Calculated properties

rev-vdW-DF2 gives a two-dimensional (2D) nanosheet of HfSnSe₄ (hafnium tin selenide) (space group P2₁/m) (2-layer stack) a surface ionization energy of 6.0 eV.

r2SCAN with HSE06 band edges predicts that interstitial Ca in CaCrO4 (space group I41/amd) (remark: further charges may be stable) has a transition level above valence band (+2/+1) of 2.46 eV, a transition level below conduction band (+2/+1) of 1.23 eV, a transition level above valence band (+1/0) of 3.11 eV and a transition level below conduction band (+1/0) of 0.58 eV.

HSE06+D3(BJ) predicts that NbTiMoS₆ (niobium titanium molybdenum sulfide) (space group P3m1) has a density of states within about 0.2 eV of the Fermi level of 0.256 states/eV per atom.

GGA-PBEsol gives the W-Ir-Pt compound W₃IrPt₂ (space group P4/mmm) a calculated band gap of 0.0 eV.

HSE06 + SOC predicts that In0.25Ga0.75N/Al0.875Ga0.125N on GaN(0001) (remark: this method failed a lab check: barrier for holes) has a hole barrier from the first layer into the second of 0.742 eV.

r²SCAN predicts that the Y-Ru-In compound Y₄Ru₂In₅ (space group P2/m) has an interband ε2 (3 eV) of 11 and an interband ε2 (5 eV) of 6.8.

r2SCAN with HSE06 band edges predicts that interstitial Li in tetragonal KBH₄ (Δμ from equilibrium with the host's decomposition products) (remark: further charges may be stable) has a formation energy with Fermi level at valence band top (charge +1) of -4.05 eV.

r2SCAN+rVV10 predicts that a-Ga–In–O (22.8 at.% Ga, 17.2 at.% In and 60 at.% O) (remark: a learned potential made the glass) has a density of 6.06 g/cm³.

r2SCAN+rVV10 predicts that ordered MoTe₀.₅Se₁.₅ (space group P3m1) has a calculated band gap of 0.8 eV. Measurements on MoTe0.5Se1.5 (alloy, P63/mmc) find an optical gap of 1.42 eV (1 layer, photoluminescence peak).

r2SCAN, at 300 K with vibrations gives ZrTa₂C₃ (zirconium tantalum carbide) (space group P3̄m1) a volume at 300 K with vibrations by r2SCAN of 11.78 Å³ per atom.

r²SCAN predicts that the (120) surface plane of Ca₄Bi₆O₁₃ (calcium bismuth oxide) (space group Amm2) (terminated by 3 O, with Ca beneath, from the bulk band edges) has a surface electron affinity of 3.2 eV.

r²SCAN predicts that YbMoO₄Cl (space group P1̄) (at a temperature of 600 K) has a median free path (heat carriers) of 9.9 nm, a median speed (heat carriers) of 2.4 km/s and a median lifetime (heat carriers) of 3.7 ps.

r2SCAN+U gives MnPO₄ (space group Pnma) a hole mass (along b) of 0.60 m_e, a hole mass (along a) of 3.8 m_e and a hole mass (along c) of 16 m_e.

GGA-PBEsol gives ordered Ag₂LiIn₀.₅Ga₀.₅ (space group P4/mmm) a volume of 16 Å³/atom.

r2SCAN + SOC gives SeS (space group C2) a undoped conductivity over relaxation time (900 K) of 0.00035 ×10¹⁸ per Ω m s.

r2SCAN+U predicts that Ba₃YTi₂O₈ (barium yttrium titanium oxide) (space group P1̄) has a formation energy of -3.3 eV/atom.

r²SCAN predicts that PdPt₁₄As (palladium platinum arsenide) (space group Amm2) has a nearest neighbours (Pt–As) of 2.57 Å, a nearest neighbours (Pt–Pt) of 2.68 Å and a nearest neighbours (Pd–As) of 2.73 Å.

r²SCAN gives the Mg-Ir-Al compound MgIr₅Al₄ (space group P4/mmm) a states at Fermi level with spin-orbit coupling of 0.12 per eV per atom and a cohesive energy with spin-orbit coupling of 5.73 eV/atom.

r²SCAN predicts that L12 HfRh₃ has a highest mode slope of 2.3 cm-1/GPa, a highest mode Gruneisen parameter of 2.66, a least Gruneisen parameter of modes from 50 cm-1 of 2.19 and a bulk modulus of 239 GPa.

r2SCAN + SOC predicts that the Mn-Ir compound MnIr₃ (space group Cmmm) has a magnetic anisotropy constant of 3.54 MJ/m³ and a magnetic anisotropy energy of 1.2 meV per magnetic atom.

r2SCAN+rVV10 predicts that Tl₂US₂F₂ (space group C2/m) has an effective density of valence states at 300 K of 2.4e+19 per cm³, a distance to the next valence band of its spin of 0.35 eV and a distance to the valence top of the other spin of 1.45 eV.

r²SCAN gives the Hf-Fe-Al compound HfFe₂Al (space group Fm3̄m) (-2% uniaxial strain parallel to [110]) a calculated band gap of 0.0 eV.

HSE06 + SOC predicts that holes in SrZrF6 (space group Cmme) has a Seebeck coefficient at 300 K (doping 1e+18 per cm³) of 696 μV/K, a Seebeck coefficient at 300 K (doping 1e+19 per cm³) of 498 μV/K, a Seebeck coefficient at 300 K (doping 1e+20 per cm³) of 304 μV/K and a Seebeck coefficient at 300 K (doping 1e+21 per cm³) of 141 μV/K.

r2SCAN+rVV10 predicts that Pt₂CrSe₆ (platinum chromium selenide) (space group C2/m) (at a temperature of 600 K) (remark: metallic, and in good metals electrons carry most of the heat; the lattice part leaves out scattering by electrons, so may be too high) has a lattice thermal conductivity of 4.3 W/(m K), an isotopically pure lattice thermal conductivity of 4.4 W/(m K), a lattice thermal conductivity in 100 nm grains of 3.4 W/(m K), a lattice thermal diffusivity of 2.3 mm²/s, an isochoric heat capacity of 1.88 MJ/(m³ K) and a heat capacity weighted anharmonic linewidth percent of frequency of 2.1.